First-principles data

DFT-PBE predicts that intermetallic Au₃NiSn₄ (P2/m, No. 10) has a calculated band gap of 0.00 eV.

r2SCAN+U gives NiCo₂TeO₆ (R3, No. 146) a heat of formation of -1.28 eV atom⁻¹.

DFT-PBE gives AlBAs₂ (P3m1, No. 156) a cell volume per atom of 18.7 Å³ per atom.

DFT (r2SCAN) gives NaLiMgO2 (P3m1) a ρ of 2.64 g/cm³, an energy above the lowest-energy combination of other phases of 37 meV per atom and a cohesive energy E_c of 4.16 eV atom⁻¹.

DFT (r2SCAN) gives intermetallic ScNbNi₂Sn₂ (R3m, No. 160) a heat of formation of -0.58 eV atom⁻¹.

hybrid DFT (HSE06) gives Tl₃Bi₂O₄I₃ (P4/mmm, No. 123) a calculated band gap of 2.10 eV.

r2SCAN+U+rVV10 gives Fr7Fe2Cl11 (C2/m) a cell volume per atom of 33.1 Å³ per atom.

vdW-DF2 gives NaNCO (R3m, No. 160) an electron effective mass of 0.60 m0.

PBE+D3(BJ) predicts that an isolated sheet of Sn₂GeSSe₅ (Cm, No. 8) (2 ML) has a cleavage energy E_cl of 0.39 J/m².

r2SCAN+rVV10 predicts that NaGaSeS (Ima2, No. 46) (remark: without LO-TO splitting) has a highest Γ-point phonon frequency of 364 cm^-1.

r2SCAN+rVV10 predicts that hafnium cobalt telluride (Hf₅Co₄Te₂) (I4/mmm, No. 139) has a heat of formation of -0.36 eV atom⁻¹.

DFT-PBEsol gives samarium gold germanide (SmAu₂Ge₂) (P4/nmm, No. 129) a PBEsol bandgap without the f bands for the valence state in the Hubbard-I approximation of 0.0 eV.

r2SCAN+rVV10 gives RbBF₄ (F-43m, No. 216) a ρ of 2.99 g/cm³, an energy above the lowest-energy combination of other phases of 42 meV per atom and a cohesive energy E_c of 5.02 eV atom⁻¹.

r2SCAN+rVV10 gives Ta₂TeS₄ (P-3m1, No. 164) a μ_0M of 0.12 T, a magnitude of the spin polarisation of the Fermi-level density of states of 51 % and an energy change from FM to the most stable non-FM ordering of 6 meV per magnetic atom.

DFT-PBE gives sodium manganese iron hydride (Na₂MnFeH₆) (R3m, No. 160) a calculated E_g^dir of 0.65 eV.

DFT-PBE gives iron tin fluoride (FeSnF₆) (R-3, No. 148) a heat of formation of -2.26 eV atom⁻¹.

DFT (r2SCAN) gives MgZnNBr (I2₁2₁2₁, No. 24) a heat of formation of -0.85 eV atom⁻¹.

r2SCAN+rVV10 gives Si(OH)F₃ (C222₁, No. 20) a heat of formation of -2.77 eV atom⁻¹.

hybrid DFT (HSE06) gives MgGeP₂ (P-4m2, No. 115) a cell volume per atom of 21.9 Å³ per atom.

PBE+D3(BJ) gives CdCl2-type CdBr₂ a lowest q = 0 optical phonon frequency ν_opt (minus sign if imaginary) of 75.82 cm^-1, a κ_l,avg (300 K) of 1.598 W/mK, a κ_ph(300 K) perpendicular to the c axis of 2.075 W/mK and an average κ_L at 300 K (isotopically pure) of 1.603 W/mK.

DFT (r2SCAN) gives RbHSe (P4/nmm, No. 129) a heat of formation of -0.80 eV atom⁻¹.

DFT-PBEsol predicts that fluorite-type LuH₂ (biaxially strained by +0.75% in the (001) plane) has a lowest q = 0 optical phonon frequency ν_opt (minus sign if imaginary) of 986.0 cm^-1, a phonon resistivity ρ_ph perpendicular to c at T = 300 K of 11.95 μΩ-cm, a phonon-induced electrical resistivity in the c direction at 300 K of 12.12 μΩ-cm, an EPC constant λ of 0.273 and an electronic mean free path at T = 300 K of 11.63 nm. In experiments on unstrained LuH2 (cubic fluorite, Fm-3m), the resistivity is 9.3 μΩ cm (295 K, four-probe resistivity).

r2SCAN+U+rVV10 gives Mn₂Se₂O₇ (C2, No. 5) a largest atom-resolved magnetic moment of 3.27 μB, a μ_0M of 0.00 T and an energy change from FM to the most stable non-FM ordering of -44 meV per magnetic atom.

DFT-PBEsol predicts that MgCd₃SSe₃ (R3m, No. 160) (+1.8% shear deformation between [1-100] and [11-20]) has a direction-averaged hole mass m_h (harmonic mean) of 0.285 m0, an E(ε) − E(0) of 0.504 meV per atom and a stress in shear of 0.332 GPa.

DFT (r2SCAN) gives cubic perovskite SrWO₃ a spin polarization P of the electric current (P < 0 for minority spin) of 0.0 %, a minimum directional plasma frequency of 3.68 eV, a highest Drude plasma frequency along any direction of 3.68 eV, a ρ × λ of 19.6 10⁻¹⁶ Ω m², a ρλ along the best axis of 19.6 10⁻¹⁶ Ω m² and a ρλ along the worst axis of 19.6 10⁻¹⁶ Ω m².

DFT-PBE predicts that intermetallic LuScPt₂ (Fm-3m, No. 225) has a ρ of 13.23 g/cm³, an energy above the lowest-energy combination of other phases of 34 meV per atom, a cohesive energy E_c of 6.05 eV atom⁻¹ and a density of states at the Fermi level of 0.55 per eV per atom.

MACE-MPA-0 (machine-learned potential) predicts that WTi3Si2Ge2 (Pm) (remark: doubtful: it relaxed to a cell whose proportions differ from the given one's by over 8%) has a lowest q = 0 optical phonon frequency ν_opt (minus sign if imaginary) of 76.86 cm^-1.

rSCAN predicts that intermetallic Ag₃Rh (Pm-3m, No. 221) (remark: doubtful: it includes the strain energy of another functional's geometry) has a mixing energy relative to Rh and Ag in the Fm-3m structure of 215.1 meV per atom.

DFT-PBEsol gives hafnium silicide (Hf₂Si) (I4/mcm, No. 140) a room-temperature resistivity of 22.3 μΩ-cm.

r2SCAN+U predicts that lutetium manganese iron oxide (LuMnFeO₄) (R3m, No. 160) has an energy gain of the lowest magnetic state found (collinear or noncollinear) over the trial's own order of 1.2 meV per magnetic atom, a non-collinear energy gain ΔE at fixed cell and atomic positions of 4.6 meV per magnetic atom, an angle between the nearest non-collinear spins of 60 degrees, a noncollinear stabilization energy relative to the most stable collinear configuration of 1.2 meV per magnetic atom, an energy gain of noncoplanar order over the lowest coplanar or collinear state of 0.0 meV per magnetic atom and an E_FM − E_min (minimum over collinear and non-collinear orders) of 144 meV per magnetic atom.

DFT (r2SCAN) predicts that potassium gold fluoride (KAuF₆) (R-3, No. 148) has a ρ of 4.98 g/cm³ and a cohesive energy E_c of 2.89 eV atom⁻¹.

the Bethe-Salpeter equation (on r2SCAN's bands) gives InAlSiO₄ (P6₃, No. 173) a BSE binding energy of the lowest singlet exciton of 0.668 eV, an energy offset ΔE of the lowest optically bright exciton from the lowest singlet state of 0.000 meV, an energy of the first non-dark singlet exciton relative to the lowest singlet of 0.000 meV, a total oscillator strength f_tot of the first bright exciton of 5.84 per nm³, an oscillator strength f of the lowest-energy bright exciton, maximized over light polarization of 8.8 per nm³ and a singlet–triplet exchange splitting of the lowest exciton of 984.8 meV.